Q: What does DFT (PBEsol) give for In3GaAl2N6 [P3m1] (+1.2% biaxial strain in the (0001) plane)?
A: The volume is 13 Å³ per atom.

Task: estimate the DFT (r2SCAN) result for PrNdO₂Cl₂ [P4mm].
Answer: volume 19 Å³ per atom

Q: What does DFT (r2SCAN) give for LaMnRuP2 [I-4m2]?
A: The volume is 18 Å³ per atom.

Task: estimate the r2SCAN+U result for Cs₂Cu₂PuO₆ [C2/m].
Answer: volume 18 Å³ per atom

Task: estimate the DFT (r2SCAN) result for TaRh2 [P-1].
Answer: volume 15 Å³ per atom

Task: estimate the rev-vdW-DF2 result for Hf2SnSSe5 [P3m1] (+1% biaxial strain in the (0001) plane).
Answer: volume 25 Å³ per atom

Q: What does DFT (r2SCAN) give for CsTlCu₂Br₃Cl [P1] ((001)-plane biaxial strain: -2.4%)?
A: The volume is 34 Å³ per atom.

Q: What does rVV10 give for BiIn₃S₂Te₄ [R3m]?
A: The volume is 30 Å³ per atom.

Task: estimate the DFT (r2SCAN) result for Ti6CuAl3 [P21/m].
Answer: volume 16 Å³ per atom

Q: What does DFT (r2SCAN) give for NiPd₂Cu [P4/mmm]?
A: The volume is 13 Å³ per atom.

Task: estimate the DFT (r2SCAN) result for TiCuAu₄ [Pmmm].
Answer: volume 16 Å³ per atom

Task: estimate the MS0 result for BaCaHf₂O₆ [Imm2].
Answer: volume 14 Å³ per atom

Q: What does B3PW91 give for Cs₃RbSe₂ [P4̄m2]?
A: The volume is 50 Å³ per atom.

Task: estimate the r2SCAN+rVV10 result for IrWO₅ [P2₁].
Answer: volume 11 Å³ per atom

Task: estimate the DFT (r2SCAN) result for ScZrRuIn [P4mm].
Answer: volume 20 Å³ per atom

Q: What does DFT (r2SCAN) give for Zr₃C [R3m]?
A: The volume is 19 Å³ per atom.

Task: estimate the DFT (LDA) result for WSI4 [P-1].
Answer: volume 31 Å³ per atom

Task: estimate the r2SCAN+rVV10 result for CsTh₂I₅ [P1].
Answer: volume 41 Å³ per atom

Q: What does r2SCAN+rVV10 give for ScGeO [P4/nmm]?
A: The volume is 15 Å³ per atom.

Q: What does optPBE-vdW give for KPS [P2₁/m]?
A: The volume is 28 Å³ per atom.

Q: What does DFT (r2SCAN) give for CdZn3S4 [P-43m]?
A: The volume is 21 Å³ per atom.

Task: estimate the r2SCAN+SOC result for Hf₂TiNbN₄ [P2/m].
Answer: volume 11 Å³ per atom

Task: estimate the EAM (force field) result for hcp Al [P63/mmc].
Answer: volume 17 Å³ per atom
As measured, Al (Fm-3m) has a volume of 16.60 Å³/atom (diffraction).

Q: What does r2SCAN+rVV10 give for C₄H₉FNO₃P [P2₁2₁2₁]?
A: The volume is 8 Å³ per atom.
When it is measured, the volume is 8.62 Å³/atom (298 K, diffraction).